Within HSE06, Cs2MoF5 (P4/mmm) (+0.75% biaxial strain in the (001) plane) (remark: not the ground state) is found to have a theoretical bandgap of 3.35 eV.

Within HSE06, monoclinic K3U2TiS6 (No. 12) is found to have a theoretical bandgap of 0.55 eV.

Within r²SCAN, PrAl3C3 (P-6m2) (remark: 4f levels left out) is found to have a theoretical bandgap of 0.24 eV.

Within LDA, Ta2MoGe2Si4 (C222) is found to have a theoretical bandgap of 0.00 eV.

monoclinic Sc4C2Cl5 (No. 12) was studied in r2SCAN+rVV10, where its theoretical bandgap equals 0.00 eV.

Within LDA, Pt3Ag5 (R-3m) is found to have a theoretical bandgap of 0.00 eV.

Within HSE06, Ba5Sb2O10 (Cmc21) is found to have a theoretical bandgap of 4.36 eV.

trigonal ordered ZnTe0.5Se0.5 (No. 156) was studied in HSE06, where its theoretical bandgap equals 1.50 eV. Experimentally, ZnTe0.5Se0.5 (alloy, F-43m) has a band gap of 2.3 eV.

Within r2SCAN+U, trigonal Np2AmO6 (No. 164) is found to have a theoretical bandgap of 0.00 eV.

Within HSE06, monoclinic Na2Li3AuO4 (No. 12) is found to have a theoretical bandgap of 3.76 eV.

Within PBEsol+DMFT, tetragonal CaRuCuSi2 (No. 119) (biaxial ε_∥ = -1%, (001) plane) is found to have a theoretical bandgap of 0.00 eV.

orthorhombic AuGeS (No. 31) was studied in HSE06, where its theoretical bandgap equals 0.00 eV.

RuSbAs (Pmn21) was studied in HSE12, where its theoretical bandgap equals 1.01 eV.

Within PBEsol, tetragonal Hf3Te2 (No. 139) is found to have a theoretical bandgap of 0.00 eV.

tetragonal gadolinium cuprate (Gd2CuO4) (No. 139) was studied in B3LYP, where its theoretical bandgap equals 2.30 eV. In the lab, Gd2CuO4 (I4/mmm) shows a band gap of 1.41 eV (powder, diffuse reflectance).

tetragonal CaFeSi3 (No. 107) was studied in r²SCAN, where its theoretical bandgap equals 0.00 eV.